Simulation summary

AlMg2CaSrLiN4 (space group P21/m, monoclinic); an estimate of Ce³⁺'s light (r2SCAN+U ΔSCF and a learned potential's force constants); estimated Stokes shift of Ce³⁺: 0.21 eV; estimated width of each of Ce³⁺'s two emission bands at 300 K: 193 meV
Sr3Ga2O6 (space group R-3c), site: Sr2; an estimate of Ce³⁺'s light (r2SCAN+U ΔSCF and a learned potential's force constants); estimated Stokes shift of Ce³⁺: 0.55 eV; estimated width of each of Ce³⁺'s two emission bands at 300 K: 298 meV
CaSrBa2Li2Si2N6 (space group C2/c, monoclinic); an estimate of Ce³⁺'s light (r2SCAN+U ΔSCF and a learned potential's force constants); estimated Stokes shift of Ce³⁺: 0.69 eV; estimated width of each of Ce³⁺'s two emission bands at 300 K: 339 meV
BaGa2I6 (space group P42/m); an estimate of Ce³⁺'s light (r2SCAN+U ΔSCF and a learned potential's force constants); estimated Stokes shift of Ce³⁺: 0.07 eV; estimated width of each of Ce³⁺'s two emission bands at 300 K: 99 meV
γ-Ca2SiO4 (space group Pnma, orthorhombic); an estimate of Ce³⁺'s light (PBEsol ΔSCF and a learned potential's force constants); estimated Stokes shift of Ce³⁺: 0.36 eV; estimated width of each of Ce³⁺'s two emission bands at 300 K: 250 meV